Calculated properties

We ran GW (G0W0@r²SCAN) on orthorhombic Na₄Cr₂O₈·3H₂O (Fdd2, #43) and found that its calculated E_gap is 5.92 eV. When rhombohedral BeB (R3̄m, #166) is calculated with GGA-PBE, the bulk modulus K is 182 GPa. We ran r²SCAN on tetragonal BeSrAsH (P4/nmm, #129) and found that its Fermi surface complexity factor at 600 K for a hole concentration of 10²⁰ cm⁻³ is 2.8 and its n-type S²σ along the optimal axis normalised to the polycrystalline value is 1.36. We ran r²SCAN on trigonal Pt₂Si₃ (P3̄m1, #164) and found that its ρ × λ parallel to the c axis is 10.61 10⁻¹⁶ Ω m². We ran HSE06+D3 on hexagonal GaZnAsI (P6₃/mmc, #194) and found that its calculated min. direct gap is 1.73 eV, its calculated density is 5.31 g/cc and its ΔE vs. competing phases is 95 meV per atom. When ZnWO2Cl4 (I-4m2) is calculated with r²SCAN+D4 (remark: or more), the maximum directional electron effective mass is 50 m_e. We ran the Hubbard-I limit (on PBEsol, with multiplets scaled to measurement) on anti-Th3P4-type Bi₃Sm₄ and found that its energy of the unoccupied 4f level above the Fermi level is 0.10 eV and its Ln valence from DFT+Hubbard-I is 3. We ran r²SCAN on In7GeIrO8 (F-43m) and found that its calculated min. direct gap is 0.85 eV. We ran DFT-LDA on a 2D sheet of monoclinic TiZrSe₄ (P2/m, #10) (2-layer) and found that its cleaving energy is 0.28 J/m2. When hexagonal ZnPd₂Zr (P6₃/mmc, #194) (spin polarization neglected) is calculated with r²SCAN, the calculated density is 9.04 g/cc, the cohesive energy of the solid is 4.51 eV per atom and the Fermi-level density of states is 0.494 per eV per atom. When rhombohedral SbPI₆ (R3, #146) is calculated with r²SCAN, the r2SCAN electronic dielectric constant is 6.02. When trigonal Al₃P₂Sb (P3m1, #156) is calculated with PET-OMAD-S (machine-learned potential), the polycrystalline shear modulus in the Voigt-Reuss-Hill approximation is 32.73 GPa, the Young's modulus (Voigt–Reuss–Hill average) is 84.76 GPa, the elastic constant C11 is 113.8 GPa, the elastic constant C12 is 49.88 GPa, the elastic constant C13 is 38.75 GPa and the elastic constant C33 is 138.8 GPa. When NaYS2 (C2/m) is calculated with r²SCAN, the formation energy is -2.13 eV per atom. We ran r²SCAN+rVV10 on rhombohedral TaHfBiS₆ (R3, #146) and found that its magnetization M is 0.00 μB/atom. When tetragonal Ti₂CN (P4/mmm, #123) is calculated with GGA-PBEsol, the DOS near EF (about ±0.4 eV) is 0.309 states/eV per atom, the polycrystalline shear modulus in the Voigt-Reuss-Hill approximation is 209.6 GPa, the Young's modulus (Voigt–Reuss–Hill average) is 504.7 GPa, the highest Γ-point phonon frequency of the simulation cell is 619.5 1/cm, the ΔE_mix vs. Fm3̄m TiC and Fm3̄m TiN is -34.91 meV per atom and the ν_VRH is 0.204. When Ti2CN (alloy, Fm-3m) is measured, the Young's modulus is 430 GPa (sound velocity) and the Poisson's ratio is 0.17 (sound velocity). We ran r²SCAN+rVV10 on tetragonal ZnSb₂ (I4₁/amd, #141) and found that its calculated density is 5.72 g/cc, its ΔE vs. competing phases is 17 meV per atom, its cohesive energy of the solid is 2.46 eV per atom and its Fermi-level density of states is 0.07 per eV per atom. When hexagonal Ir₂La₂I (P6̄m2, #187) is calculated with phonons alone in PBEsol, at 300 K, the electron λ_mfp(300 K) is 2.6 nm. We ran CHGNet 0.3.0 (machine-learned potential) on delafossite AgInO2 (R-3m) (+4.5% biaxial strain in the (0001) plane) and found that its strain energy is 24.77 meV per atom and its mean in-plane stress σ∥ (positive = tensile) is 5.282 GPa. When cubic Fe₃As (Pm3̄m, #221) (double counting: fixed, kelvin: 600) is calculated with PBEsol+DMFT at 600 K with a fixed double counting, the magnetic-ion share of the DMFT DOS at the gap edge where that share is smaller (0 if gapless or if a wide band sets the gap) is 0.0 %. We ran r²SCAN on orthorhombic Ti₂FeKO₆ (Imm2, #44) and found that its largest atomic magnetic moment is 3.64 μ_B, its magnetisation μ0M is 0.00 T and its energy by which FM order is favored over the best competing order is -199.9 meV per magnetic atom. When rhombohedral Zn₂STe (R3m, #160) is calculated with HSE06@PBE, the calculated minimum direct band gap is 1.113 eV. We ran DD-RSH-CAM with spin-orbit coupling on tetragonal Pb₂CsCl₅ and found that its calculated excess of the smallest direct bandgap over the fundamental bandgap at the DD-RSH-CAM level is 0.20 eV. We ran GGA-PBE on hexagonal Fe₃Mn₃GeP₂ (P6̄2m, #189) and found that its calculated density is 7.17 g/cc, its ΔE vs. competing phases is 36 meV per atom, its cohesive energy of the solid is 4.50 eV per atom and its Fermi-level density of states is 0.54 per eV per atom. We ran SevenNet-0 (machine-learned potential) on trigonal PdTe₂ (palladium ditelluride) (P3̄m1, #164) (external pressure of 3 GPa) and found that its mean atomic volume is 24.4 A^3/atom. As measured, PdTe2 (P-3m1) at ambient pressure has a volume of 23.90 Å³/atom (113 K, diffraction).